Computed values

Calculations on tetragonal As2Ba5OSe (space group P4/mmm) with LDA yield a theoretical lowest direct band-gap energy E_dir of 0.804 eV.
Calculations on kesterite-type CZTS with r²SCAN yield a cell volume per atom of 19.8 A^3/atom. In experiments on it, the volume is 20.02 Å³/atom (293 K, diffraction).
With r²SCAN, we obtain for purple plague (AuAl2) (space group Fm-3m) a modulus of elasticity in shear of 42.6 GPa, a Young's modulus of 114 GPa, a negative ratio of transverse to axial strain of 0.34, a D_calc of 7.68 g/cm³, a modulus of hydrostatic compression of 119 GPa and an AU of 0.33. In experiments on it, the density is 7.71 g/cm³ (fcc, X-ray density from lattice constant).
With r²SCAN, we obtain for monoclinic Mn3Nb2Ru (space group C2/m) a magnetic moment per atom of 0.00 Bohr magnetons per atom.
With PBEsol, we obtain for orthorhombic Ir2NiPt (space group Cmcm) a G_Hill of 141.6 GPa, a modulus of elasticity (Hill average) of 370.2 GPa, an E − E(I-4m2) of 90.04 meV/atom, a polycrystalline Poisson's ratio ν (Hill average) of 0.307, a longitudinal sound velocity vl (polycrystalline) of 5.091 km/s and a polycrystalline transverse sound velocity of 2.686 km/s.
With r2SCAN+DMFT at 600 K, we obtain for CuSnO3 (space group P-1) (double counting: following, bands: r2scan, kelvin: 600) a proportion of states on the magnetic ions at the poorer edge of the DMFT band gap, defined as 0 if the gap is absent or set by a broad band of 0.00 %.
With r2SCAN+rVV10, we obtain for rhombohedral CrHf3Se8 (space group R-3m) a cell volume per atom of 24.6 A^3/atom.
Calculations on monoclinic AgCu2Se3 (space group Cc) with r²SCAN yield a theoretical VBM–CBM gap of 0.00 eV.
Calculations on SrCuO2I (space group Cmcm) with HSE06 yield a theoretical smallest direct band-gap energy Eg,dir of 0.96 eV, a theoretical electronic band gap Eg with SOC included of 0.86 eV and a theoretical direct band gap with SOC of 0.91 eV.
Calculations on the (40-3) surface plane of monoclinic Nb2PtTe6 (space group C2/m) with r2SCAN+D4 yield a specific surface energy of 0.25 J/m^2.
Calculations on the (110) surface plane of monoclinic Ga5Os2Si (space group C2/m) with r²SCAN yield a specific surface energy of 1.09 J/m^2.
With PBEsol+DMFT at 600 K with a fixed double counting, we obtain for hexagonal SnTi2 (space group P63/mmc) (double counting: fixed, bands: pbesol, kelvin: 600) a proportion of states on the magnetic ions at the poorer edge of the DMFT band gap, defined as 0 if the gap is absent or set by a broad band of 0.00 %.